DFT results

MoPd2Au (No. 123) by r2SCAN meta-GGA => ħω_p 6.39 eV, rms electron group velocity at E_F 6.67 ×10⁵ m/s, electrical resistivity times electron MFP 8.79 ×10⁻¹⁶ Ω m², min. plasma freq. 5.02 eV, max. plasma freq. 6.97 eV, ρλ product along the best axis 7.41 ×10⁻¹⁶ Ω m²
Sc8C4O (No. 166) by r2SCAN meta-GGA => mean Bader effective charge Q_B of Sc 1.55 e, mean Bader effective charge Q_B of C -2.24 e, mean Bader effective charge Q_B of O -1.54 e
CuGeSiP3 (No. 8), conduction-band electrons by r2SCAN + spin-orbit coupling (remark: The undoped crystal's own electrons and holes change the coefficient by 10 μV/K or more up to 10²⁰ per cm³ at 300 K, up to 10²⁰ at 600 K and up to 10²⁰ at 900 K, and the second set's often at heavier doping and lower temperature too. Those values hang on the overlap, and on giving electrons and holes the same relaxation time. r2SCAN can close a real gap. HSE06 gives these bands a gap of 0.37 eV) => peak τ-scaled power factor σS²/τ at room temperature 11 ×10¹⁰ W/(m K² s), peak τ-scaled power factor σS²/τ at 600 K 41 ×10¹⁰ W/(m K² s), peak τ-scaled power factor σS²/τ at 900 K 79 ×10¹⁰ W/(m K² s)
SrIr2 (No. 194) by r2SCAN meta-GGA => bulk modulus K 162 GPa [experiment: SrIr2 (cubic Laves phase C15 (MgCu2 type), Fd-3m): bulk modulus 148.7 GPa]
RbNdSe2(0001) (R-3m) covered by Rh(110) (Fm-3m) by r2SCAN+rVV10 (remark: this method failed a lab check: work of separation) => work of separation 0.36 J/m^2
MgCdZn2Te4 (No. 121) by r2SCAN+rVV10 => in-plane electron effective mass m*_ab 0.14 m_0, electron mass parallel to the c-axis 0.15 m_0
Rb2PbF4 (No. 55) by r2SCAN meta-GGA => r2SCAN band gap without spin-orbit coupling 4.09 eV
TiFeSi2 (No. 55) by r2SCAN meta-GGA => atomic volume 12.8 Å³ per atom [experiment: volume 13.05 Å³/atom (diffraction)]
AgSeO3 (No. 11) by DFT (PBEsol) (remark: without LO-TO splitting) => ω_max(Γ) 760 1/cm
C4H8BNaO4 (No. 15), conduction-band electrons by HSE06 + spin-orbit coupling => Seebeck coefficient at 900 K and a carrier concentration of 1e+18 cm⁻³ -700 uV/K, Seebeck coefficient at 900 K and a carrier concentration of 1e+19 cm⁻³ -501 uV/K, Seebeck coefficient at 900 K and a carrier concentration of 1e+20 cm⁻³ -304 uV/K, Seebeck coefficient at 900 K and a carrier concentration of 1e+21 cm⁻³ -120 uV/K
CdHgZn3Te5 (R3m) by PET-OMAD-S (machine-learned potential) => G_VRH 17.60 GPa, aggregate Young's modulus Y (VRH) 46.62 GPa, C11 67.62 GPa, C12 34.16 GPa, C13 28.14 GPa, C33 83.01 GPa
VN(100) (Fm-3m) covered by ZrS(001) (P4/nmm) by r2SCAN+rVV10 => work of separation 1.06 J/m^2, shortest interfacial contact distance 2.06 angstrom, contact potential difference -0.383 eV
Al5P2As2Sb (No. 44), at p = 6 GPa by AM05 => calculated E_gap 0.72 eV
K2MgZrSe4 (P2/m) by r2SCAN+rVV10 => hole effective mass at 2 degrees from the crystallographic a direction 0.58 m_0, effective hole mass parallel to b 0.73 m_0, m* of holes at 2° from the normal to (001) 4.1 m_0
HfSn2 (No. 63) by r2SCAN meta-GGA => calculated E_gap 0.00 eV
La3MgAlS7 (No. 173), substitutional nitrogen on the sulfur site, Wyckoff position 2b at (1/3, 2/3, 0.78) by DD-RSH-CAM (remark: further charges may be stable) => (+/0) charge transition level above the VBM 0.25 eV, (+/0) charge transition level below the CBM 3.50 eV, (0/−) charge transition level above the VBM 0.46 eV, (0/−) charge transition level below the CBM 3.29 eV
Zr2OsCo (No. 166), (110) in-plane biaxial strain of +3% by SevenNet-0 (machine-learned potential) (remark: not the ground state) => ΔE vs. the undeformed cell 13.41 meV atom⁻¹, average in-plane stress (σ_xx + σ_yy)/2 (tensile > 0) 4.222 GPa
La3ZnO (No. 63) by r2SCAN+rVV10 => zinc electric field gradient (V_zz) 4.41 ×10²¹ V/m², Zn-site field-gradient asymmetry parameter 0.86, Zn quadrupolar coupling constant C_Q (absolute value) 13.0 MHz, maximum zinc nuclear quadrupole resonance (NQR) frequency 3.52 MHz, oxygen electric field gradient (V_zz) 0.26 ×10²¹ V/m², O-site field-gradient asymmetry parameter 0.08
Zr2FePt9 (No. 123) by r2SCAN meta-GGA => zirconium electric field gradient (V_zz) -0.14 ×10²¹ V/m², Zr-site field-gradient asymmetry parameter 0.07, Zr quadrupolar coupling constant C_Q (absolute value) 0.576 MHz, maximum zirconium nuclear quadrupole resonance (NQR) frequency 0.173 MHz, iron electric field gradient (V_zz) -1.17 ×10²¹ V/m², Fe-site field-gradient asymmetry parameter 0.58
paralstonite barium calcium carbonate, (11-22) face, O-terminated, with O, O and Ba3C2O4 beneath, from the bulk band edges by HSE06 hybrid DFT => surface electron affinity χ 0.47 eV
Ba5MgIn2 (No. 140) by r2SCAN meta-GGA => magnetization M 0.00 μ_B/atom
WCo3 (I4/mmm) by r2SCAN meta-GGA => ħω_p 3.45 eV, rms electron group velocity at E_F 3.16 ×10⁵ m/s, electrical resistivity times electron MFP 15.0 ×10⁻¹⁶ Ω m², min. plasma freq. 2.10 eV, max. plasma freq. 3.95 eV, ρλ product along the best axis 11.7 ×10⁻¹⁶ Ω m²
Ca2Au4Ga3Ge (No. 115) by r2SCAN meta-GGA => bare intraband plasma frequency ħω_p 5.18 eV, smallest principal Drude plasma energy ħω_p 2.74 eV, lowest plasmon frequency 11.92 eV, plasmonic figure of merit −ε′/ε″ at 633 nm 0.96, solar absorptance α_s (opaque) 29 %, daylight transmittance of a 10 nm film 32 %
CdMnSi (P4/nmm) by DFT-LDA (remark: doubtful: it includes the strain energy of another functional's geometry) => formation energy from the elements 0.03 eV per atom